Calculated properties

Compound	Symmetry	Case	expt.	Functional	Remark	Result
CoCrTi2	P4/mmm, No. 123	-	-	r2SCAN	-	volume-specific absorption cross-section σ_abs/V of a small sphere in H₂O (400–700 nm) 10 μm²/μm³; volume-specific absorption cross-section σ_abs/V of a small sphere in H₂O (700–1350 nm) 4.9 μm²/μm³
Mg4ZnO5	Immm	-3% biaxial strain in the (010) plane	-	r2SCAN	-	average volume per atom 9 Å^3/atom
calcium oxide (CaO)	P63/mmc, No. 194	+1.5% biaxial strain parallel to (0001)	-	LDA	-	strain-induced change in total energy 5.123 meV/atom; mean biaxial stress (tension positive) 4.220 GPa
N4RuZr6	Cmcm, No. 63	-	-	r2SCAN	-	reflectivity (450 nm) 44 %; reflectivity (550 nm) 56 %; reflectivity (633 nm) 60 %; reflectivity (650 nm) 61 %
Ag2Mg4Rh	R-3m, No. 166	-	-	r2SCAN	-	elastic shear modulus 28.3 GPa; tensile modulus 74.5 GPa; transverse contraction ratio 0.32; crystal density 5.26 g/cm^3; bulk modulus B 67.4 GPa; universal elastic anisotropy index 0.06
film of barium molybdate (101) on bismuth selenide (0001), fit 2	-	-	-	r²SCAN+rVV10	-	work of separation (WoS) 0.272 J/m^2; minimum atom–atom distance between film and substrate 3.13 Å; interfacial dipole energy -0.484 eV
Tl2CeUS4	P2/m	-	-	r²SCAN+rVV10	-	average net Bader charge per Tl atom 0.59 e; average net Bader charge per Ce atom 1.83 e; average net Bader charge per U atom 1.95 e; average net Bader charge per S atom -1.24 e
BaBi3Fe3O12Ti	R3, No. 146	at 300 kelvin	-	r²SCAN+U	-	κL 1.9 W/(m·K); isotope-pure lattice thermal conductivity (LTC) 1.9 W/(m·K); lattice thermal conductivity at a grain size of 100 nm 1.5 W/(m·K); lattice thermal diffusivity 0.71 mm²/s; constant-volume heat capacity 2.66 MJ/(m³ K); heat-capacity-weighted anharmonic phonon linewidth as a percentage of frequency 4.8
calcium orthogermanate (101) grown on Ag2GeS3(100)	-	-	-	r²SCAN+rVV10 with HSE06 band edges	-	valence band offset ΔEv (positive if lower in Ag2GeS3) -1.36 eV; conduction band offset ΔEc (positive if lower in Ag2GeS3) 2.47 eV
Sc4SnBiN	Cmcm	-	-	r2SCAN	-	elastic constant C11 177 GPa; elastic constant C12 42.9 GPa; elastic constant C13 38.7 GPa; elastic constant C22 173 GPa; elastic constant C23 43.3 GPa; elastic constant C33 176 GPa
GeS2	I-42d	holes	-	r²SCAN+SOC	-	thermopower S with 1e+18 carriers/cm³ at 600 K 784 μV K⁻¹; thermopower S with 1e+19 carriers/cm³ at 600 K 586 μV K⁻¹; thermopower S with 1e+20 carriers/cm³ at 600 K 390 μV K⁻¹; thermopower S with 1e+21 carriers/cm³ at 600 K 203 μV K⁻¹
C16H8Cl2N6NiO4	P-1, No. 2	-	-	r²SCAN+rVV10	-	saturation magnetic polarisation Js 0.063 T
PbPd on top of a-Al2O3	-	-	-	r²SCAN with HSE06 band edges	a learned potential made the glass; doubtful	p-type barrier height 4.24 eV
(Ta2O5)0.887(HfO2)0.113 glass	-	-	-	r²SCAN+rVV10	a learned potential made the glass; this method failed its lab check; its conductivities tend to be low	κAF(300 K) 0.658 W/(m·K); thermal diffusivity α at 300 K 0.301 mm²/s
Mo5Nb4Zr	P4/mmm, No. 123	-	-	r2SCAN	-	4d-projected electron count per Zr site in the occupied bands 3.1; centroid of the occupied Zr 4d PDOS (EF = 0) -1.68 eV; 4d-projected electron count per Nb site in the occupied bands 4.2; centroid of the occupied Nb 4d PDOS (EF = 0) -2.06 eV; 4d-projected electron count per Mo site in the occupied bands 5.3; centroid of the occupied Mo 4d PDOS (EF = 0) -1.87 eV
AgS2V	P-6m2, No. 187	-	-	r²SCAN shifted to the HSE06 gap	-	calculated absorption onset energy minus bandgap 0.16 eV; direct absorption onset at α = 10 μm⁻¹ 0.92 eV; direct optical absorption coefficient α at λ = 589 nm 32 per μm; limiting efficiency of a 0.5-micrometre-thick solar cell based on the direct absorption spectrum 10.0 %
MgSe2Te3Zn4	I-4m2, No. 119	+2.4% uniaxial strain parallel to [001]	-	HISS+SOC	-	calculated VBM–CBM gap 2.1 eV
GaPtV4	Cmc21, No. 36	-	-	r2SCAN	-	average volume per atom 14 Å^3/atom
xenon (Xe)	P63/mmc, No. 194	under 3 GPa pressure	-	LDA	-	lowest zone-center optical phonon frequency (negative if imaginary) 41.60 cm⁻¹
PdSbTe	P213	-	-	r2SCAN	-	transition temperature Tc calculated with μ* set to 0.10 0.15 K; transition temperature Tc calculated with μ* set to 0.16 0.00 K
Nb6GaSn	Amm2	-	-	r2SCAN	-	bulk modulus B 169 GPa
In5S5Br	Pmn21	-	-	r2SCAN	-	In–S nearest-neighbor distance 2.55 Å; In–Br nearest-neighbor distance 2.89 Å
N5Tm4Zr	C2/m, No. 12	(101) surface	-	r2SCAN	-	electron work function 1.9 eV
ureyite (CrNaO6Si2)	-	-	ordered moment 2.3 μB (for Cr)	SCAN	-	μ_spin(Cr) 2.38 μB